Q: What does DFT (r2SCAN) give for orthorhombic Ga4PtPdSc2 (space group Amm2, no. 38)?
A: The bare plasma frequency ωpl is 4.23 eV, the Fermi-surface rms average of vF is 5.58 ×10⁵ m/s, the product of electrical resistivity ρ and carrier mean free path λ is 16.0 ×10⁻¹⁶ Ω m², the lowest free-carrier plasma energy is 3.75 eV, the max. plasma freq. is 4.88 eV and the resistivity–mean free path product along the best axis is 12.0 ×10⁻¹⁶ Ω m².

Task: estimate the PBEsol+DMFT at 600 K with a fixed double counting, paramagnetic result for monoclinic InPd6NiTe (space group C2/m, no. 12) (double counting: fixed, bands: pbesol, kelvin: 600).
Answer: DMFT bandgap Eg in the PM phase 0.0 eV, maximum single-axis long-lived local moment of the paramagnetic phase from DMFT 0.88 μB and largest unscreened (instantaneous) local moment along one axis within DMFT 1.06 μB

Task: estimate the DFT (r2SCAN) result for ZnMo2O7 (space group P21).
Answer: elastic modulus c11 29.7 GPa, elastic modulus c12 -5.3 GPa, elastic modulus c13 0.1 GPa, elastic modulus c22 10.9 GPa, elastic modulus c23 3.7 GPa and elastic modulus c33 38.5 GPa

Task: estimate the DFT (r2SCAN) result for tetragonal Hg2Rh4Fe2MgH (space group I4/mmm, no. 139).
Answer: largest atom-resolved magnetic moment 3.44 μB, saturation magnetic polarisation Js 0.00 T, absolute spin polarisation at the Fermi level 0.00 % and energy gain of the FM state over the most stable alternative spin configuration -35 meV per magnetic atom

Task: estimate the r2SCAN + SOC result for holes in orthorhombic GeS (space group Pnma).
Answer: (S²σ/τ)_max at T = 300 K 12 ×10¹⁰ W/(m K² s), (S²σ/τ)_max at T = 600 K 36 ×10¹⁰ W/(m K² s) and (S²σ/τ)_max at T = 900 K 60 ×10¹⁰ W/(m K² s)

Task: estimate the DFT (r2SCAN) result for orthorhombic MgCaEuPAs (space group Cmc21, no. 36).
Answer: DOS within ~0.4 eV of EF 1.433 states/eV per atom, spin polarisation in the vicinity of the Fermi level 99.17 % and highest spin moment of any atom 6.535 μB

Task: estimate the r2SCAN+U+rVV10 result for triclinic NiRe2O8·4H2O (space group P-1, no. 2).
Answer: mean atomic volume 11 Å^3/atom
In experiments on it, the volume is 11.75 Å³/atom (diffraction).

Task: estimate the DFT (r2SCAN) result for hexagonal InZn3Au5 (space group P63/mcm, no. 193).
Answer: In 5p orbital occupancy per atom 2.8 and centre of gravity of the occupied In 5p states with respect to the Fermi energy -4.52 eV

Q: What does r2SCAN+rVV10 give for tetragonal Al2CuPN4(101) surface (space group I-42m, no. 121)?
A: The VBM depth below vacuum is 4.8 eV.

Q: What does r2SCAN and HSE06 give for AlB12C2 (space group Cm)?
A: The maximum polar LO phonon wavenumber is 1185 cm⁻¹.

Task: estimate the DFT (r2SCAN) result for orthorhombic Ru2Y7Te2(010) surface (space group Imm2, no. 44) (top layer a half layer of YTe2, then Y).
Answer: WF 3.6 eV

Task: estimate the EAM (force field) result for hexagonal Cu3Co2Zr3 (space group P-62m, no. 189) (remark: doubtful: it relaxed to a cell whose proportions differ from the given one's by over 8%).
Answer: Voigt–Reuss–Hill shear modulus 43.18 GPa, VRH-averaged elastic modulus E 117.2 GPa, C11 177.5 GPa, C12 92.92 GPa, C13 133.6 GPa and C33 165.9 GPa

Q: What does hybrid DFT (HSE06) give for cubic PaLuRa2O6 (space group Fm-3m, no. 225)?
A: The theoretical Eg^dir is 5.43 eV, the theoretical Eg^SOC is 5.08 eV and the theoretical spin-orbit-corrected direct band-gap energy is 5.15 eV.

Q: What does a dielectric-dependent hybrid + SOC give for the β-Al0.25Ga1.75O3–β-Ga2O3 heterointerface grown on β-Ga2O3(001) (remark: this method failed a lab check: barrier for holes)?
A: The valence band discontinuity ΔEv (positive if higher in β-Al0.25Ga1.75O3) is -0.014 eV.

Task: estimate the DFT-PBEsol result for tetragonal Au2PtCa (space group P4/mmm, no. 123).
Answer: lowest optical-branch frequency at the BZ center (negative for an imaginary mode) 98.23 cm⁻¹, phonon-limited basal-plane resistivity at 300 K 5.730 μΩ cm, c-axis electron-phonon resistivity at 300 K 9.699 μΩ cm, electron-phonon coupling strength λ 0.115 and mean free path of electrons at 300 K 47.34 nm

Q: What does DFT (r2SCAN) give for trigonal Zn2BaAs2 (space group P-3m1, no. 164)?
A: The root mean square atomic displacement (Ba, ∥ c, 298 K) is 0.101 Å, the square root of the mean-square displacement (MSD) of Ba along an axis normal to c at 298 K is 0.094 Å, the root mean square atomic displacement (Zn, ∥ c, 298 K) is 0.105 Å, the square root of the mean-square displacement (MSD) of Zn along an axis normal to c at 298 K is 0.110 Å, the root mean square atomic displacement (As, ∥ c, 298 K) is 0.089 Å and the square root of the mean-square displacement (MSD) of As along an axis normal to c at 298 K is 0.089 Å.

Q: What does r2SCAN+rVV10 give for a-AlCaON (28.3 at.% Al, 18.9 at.% Ca, 35.9 at.% O and 16.9 at.% N) (remark: a learned potential made the glass)?
A: The volumetric mass density is 2.989 g/cm^3, the tensile modulus is 121.061 GPa, the cation coordination number (mean) is 4.775, the avg. bond length is 2.113 Å and the formation energy per atom is -2.602 eV atom⁻¹.

Q: What does DFT (r2SCAN) give for ZrMnNi6 (space group P4/mmm)?
A: The maximum ρλ over the transport axes is 32.1 ×10⁻¹⁶ Ω m² and the spin polarization P of the electric current is 26 %.

Task: estimate the r2SCAN, against HSE06's band edges result for Sn_Zn in monoclinic SnZnHgCuLi3SiS8 (space group P2, no. 3).
Answer: defect donor level below the conduction band edge 1.36 eV and deepest defect level measured from the nearest band edge 1.14 eV

Task: estimate the DFT (LDA) result for orthorhombic WTaAs2 (space group Imm2, no. 44).
Answer: DOS within ~0.2 eV of EF 0.359 states/eV per atom, average Fermi velocity 5.005 10⁵ m/s, Voigt–Reuss–Hill shear modulus 110.4 GPa, VRH-averaged elastic modulus E 283.1 GPa, Poisson's ratio (Voigt–Reuss–Hill average) 0.282 and longitudinal acoustic velocity (polycrystalline average) 5.241 km/s

Q: What does r2SCAN and r2SCAN+rVV10 give for tetragonal CdMgGe2As4 (space group I-4, no. 82) (remark: signs depend on the cell's orientation)?
A: The electro-optical coefficient r63 is -4.63 pm/V, the electro-optical coefficient r41 is -4.42 pm/V, the electro-optical coefficient r13 is 0.11 pm/V and the electro-optical coefficient r51 is 0.10 pm/V.

Q: What does DFT (r2SCAN) give for orthorhombic Au5IrMg6 (space group Cmmm, no. 65)?
A: The mean atomic volume is 17 Å^3/atom.

Q: What does r2SCAN+rVV10 give for Fe4SnSe9 (space group P-1)?
A: The ρ_calc is 7.01 g/cm^3, the signed distance to the hull of all other phases (positive above) is 42 meV per atom and the cohesive energy of the solid is 3.72 eV atom⁻¹.

Task: estimate the DFT (r2SCAN) result for orthorhombic RuW2 (space group Cmmm, no. 65).
Answer: mean atomic volume 15 Å^3/atom